Ca7Ge (Fm-3m) | DFT-PBE | volume 36.5 Å³/atom
PdAuSnSb (P3m1) | WC | volume 21.8 Å³/atom
Be6CN3 (R-3) | DFT (r2SCAN) | volume 8.2 Å³/atom
MnP-type PdSi (Pnma) | DFT (r2SCAN) | volume 14.8 Å³/atom; vs measured: volume = 14.51 Å³/atom (diffraction)